* BiSe2 in C2/m, N-on-Se substitution, 4i site at (0.39, 0, 0.93), under the growth conditions most favorable for the defect: r2SCAN+rVV10 with HSE06 band edges formation energy with Fermi level in mid gap 3.62 eV
* CsMnF4 in P4/n: r2SCAN+U shear modulus 19.9 GPa, Young's modulus 51.4 GPa, Poisson ratio 0.29, density 4.35 g/cm³, hydrostatic bulk modulus 41.1 GPa, universal anisotropy index 0.41 [experimental value: bulk modulus = 25 GPa (powder, 295 K, energy-dispersive X-ray diffraction under pressure)]
* (0001) Cu3Sn surface in P63/mmc, top layer Cu3Sn, then Cu3Sn: r2SCAN meta-GGA surface energy 1.0 J/m²
* Sc2Se3 in Fddd: r2SCAN meta-GGA isochoric specific heat at 298 K 0.360 J/(g K)
* HfGa2Al in I4/mmm: r2SCAN meta-GGA quadrupole coupling size (Ga) 20.8 MHz, highest NQR line (Ga) 10.4 MHz, field gradient Vzz (Al) 4.10 ×10²¹ V/m², field gradient's asymmetry (Al) 0.00, quadrupole coupling size (Al) 14.5 MHz, highest NQR line (Al) 4.36 MHz
* MnMo2F12 in P-1: r2SCAN+U+rVV10 exfoliation energy 16.3 meV/Å², exfoliation energy 27 meV/atom, layer ionisation energy 7.70 eV, layer electron affinity 5.93 eV, layer thickness between outermost nuclei 7.37 Å
* B11 TiAu in P4/nmm, Ca-on-Ti substitution, 1 of 16 replaced: r2SCAN+SOC substitution energy 1.7 eV
* stannite-type Cu2FeGeS4, at a temperature of 600 K: r2SCAN meta-GGA lattice thermal conductivity 4.1 W/(m K), isotopically pure lattice thermal conductivity 4.1 W/(m K), lattice thermal conductivity in 100 nm grains 2.4 W/(m K), lattice thermal diffusivity 1.9 mm²/s, isochoric heat capacity 2.19 MJ/(m³ K), heat capacity weighted anharmonic linewidth percent of frequency 5.3
* β-K3AlF6: LAK formation energy -3.5 eV per atom [experimental value: K3AlF6 (I41/a): formation enthalpy = -795 kcal/mol (298 K)]
* Mg2Co2Al in Immm: r2SCAN meta-GGA (remark: metallic, and in good metals electrons carry most of the heat) bulk over shear modulus 2.50, longitudinal sound speed 5.57 km/s, transverse sound speed 2.84 km/s, mean sound speed 3.18 km/s, Debye temperature 381 K, minimum lattice thermal conductivity 1.0 W/(m K)
* Sr2Mg4Ge3Si in P-4m2: r2SCAN meta-GGA formation energy -0.4 eV per atom
* Li3PS4 in Pmn21, at 300 K: r2SCAN meta-GGA median free path (heat carriers) 52 nm, median speed (heat carriers) 2.5 km/s, median lifetime (heat carriers) 18 ps
* chalcopyrite CdSnSb2, biaxial ε∥ = +2.4%, (100) plane: DFT (PBEsol) (remark: doubtful: differences from other cells or methods may come from unequal k-meshes, smearings or other settings) lowest optical phonon at the zone centre (negative if imaginary) 32.67 cm⁻¹
* Ca2AgZn2P3 in P63/mmc: r2SCAN meta-GGA mean Bader charge (Ca) 1.45 e, mean Bader charge (Ag) -0.27 e, mean Bader charge (Zn) 0.63 e, mean Bader charge (P) -1.30 e
* CuMnO2 in Pnma: a study of an altermagnet's splitting in HSE06 (with r2SCAN+U's k-mesh correction) (remark: from a coarse k-mesh) mean altermagnetic splitting in HSE06 0.024 eV
* Y2UAs3 in I4/mmm: r2SCAN meta-GGA nearest neighbours (Y–As) 2.90 Å, nearest neighbours (U–As) 2.91 Å
* Sc2C3N6 in R-3c: DFT (PBEsol) lowest optical phonon at the zone centre (negative if imaginary) 78.10 cm⁻¹
* In2TeSe2 in I41md, Sn on In's site, in the growth that favours it most: r2SCAN+rVV10 with HSE06 band edges (remark: further charges may be stable) formation energy with Fermi level at valence band top (charge +1) -0.48 eV, formation energy with Fermi level at valence band top (charge 0) 0.88 eV, formation energy with Fermi level at valence band top (charge -1) 2.13 eV
* Li3NdHo2Te6 in C2/m: r2SCAN+rVV10 mean electron effective mass 0.39 electron masses
* Ag5SbS4Cl2 in Amm2: r2SCAN shifted to the HSE06 gap refractive index at long wavelengths 2.47, electronic permittivity 6.11, refractive index at 589 nm 2.87, birefringence at long wavelengths 0.066, birefringence at 589 nm 0.097, onset of direct absorption at 1 per μm 1.97 eV
* ZnBeSe2 in Cm: r2SCAN meta-GGA electron Frohlich coupling 0.419, electron polaron binding 18 meV, electron polaron mass 0.21 m_e, hole Frohlich coupling 0.717, hole polaron binding 30 meV, hole polaron mass 0.51 m_e
* Gd3Ru2Ge3 in Cmcm: r2SCAN meta-GGA shear modulus 54.4 GPa, Young's modulus 138 GPa, Poisson ratio 0.27, density 9.02 g/cm³, hydrostatic bulk modulus 101 GPa, universal anisotropy index 0.25
* Fr3Lu(PO4)2 in P-3m1, Ca on Lu's site: r2SCAN with HSE06 band edges (remark: further charges may be stable) unpaired electrons (charge 0) 1, unpaired electrons (charge -1) 0.00
* Mg16Cd7GeTe8Se16 in Pm: HSEsol net magnetic moment 0.0 μB per atom
* ordered GeTe0.5Se0.5 in R3m: HSEsol computed band gap 0.3 eV
* Sm(IO3)3 in P21/c, interstitial O, reservoirs: phases into which the host would decompose: r2SCAN with HSE06 band edges (remark: further charges may be stable) formation energy with Fermi level at valence band top (charge 0) 1.68 eV, formation energy with Fermi level at valence band top (charge -1) 4.36 eV, formation energy with Fermi level at valence band top (charge -2) 6.97 eV
* Mn3B4 in Immm, at 4 gigapascals: DFT (PBEsol) volume 8 Å³ per atom [experimental value: Mn3B4 (Immm) at ambient pressure: volume = 8.24 Å³/atom (diffraction)]
* ordered Ba0.25Ca0.75Al2 in Cm, Zn-on-Al substitution (site 2 of 4), 1 of 24 replaced: SG4 density of states within about 0.4 eV of the Fermi level 0.522 states/eV per atom
* Y3Sn7 in Cmmm: r2SCAN meta-GGA resistivity times mean free path along worst axis 32.5 ×10⁻¹⁶ Ω m²
* ZnO, vacancy-Mg pair (V_O–Mg_Zn): HSE06 hybrid DFT metastable transition level above valence band (+2/+1) 2.04 eV, metastable transition level below conduction band (+2/+1) 0.49 eV, metastable transition level above valence band (+1/0) 1.47 eV, metastable transition level below conduction band (+1/0) 1.06 eV
* CsAuAmSe3 in Cmcm: r2SCAN+rVV10 field gradient Vzz (Cs) 6.06 ×10²¹ V/m², field gradient's asymmetry (Cs) 0.57, quadrupole coupling size (Cs) 0.502 MHz, highest NQR line (Cs) 0.104 MHz
* UPdSb2 in P4/nmm: r2SCAN meta-GGA formation energy -0.6 eV per atom